In the gas phase, bromine has an ionization energy of 1140 kJ/mol as a free atom.

Tables give the ionization energy of krypton as 1351 kJ/mol.

The ionization energy of rubidium is 403 kJ/mol.

Strontium has an ionization energy of 549 kJ/mol.

The ionization energy of the yttrium atom is 600 kJ/mol.

For zirconium, the ionization energy is 640 kJ/mol.